Experiment gives unstrained Mn2V2O7 (alpha, triclinic, P-1) an ordered moment of 5.19 μB (single crystal, for Mn, 4 K, single-crystal neutron diffraction refinement). According to PBEsol, β-Mn2V2O7 (space group C2/m) (-2.4% biaxial strain in the (001) plane) (remark: doubtful: it relaxed to a cell whose proportions differ from the given one's by over 8%) has a largest local spin magnetic moment μ_spin of 3.772 Bohr magnetons, a strain energy E_s of 6.749 meV per atom and a ⟨σ_∥⟩ (tension positive) of -3.893 GPa.

At the HSE06 level, Ga_In in UIn3 (space group Pm-3m) (1 out of 24) (remark: doubtful: the result may have an error that comes from the set-up or the analysis) shows a largest local spin magnetic moment μ_spin of 2.564 Bohr magnetons.

At the PBEsol level, NbCoNiAl (space group P4/nmm) (remark: doubtful) shows a largest local spin magnetic moment μ_spin of 0.907 Bohr magnetons.

At the HSEsol level, Fe3Co6Ni2Pd4 (space group Cm) (Cm ordering, 33% unlike pairs) shows a largest local spin magnetic moment μ_spin of 3.288 Bohr magnetons.

Experiment gives MnS2 (pyrite, Pa-3) an ordered moment of 5 μB (for Mn). At the r2SCAN+rVV10 level, MnS2 (manganese disulfide) (space group P63mc) shows a largest local spin magnetic moment μ_spin of 3.165 Bohr magnetons.

At the v2-sregTM level, CsVS2 (space group C2/c) shows a largest local spin magnetic moment μ_spin of 0.001 Bohr magnetons.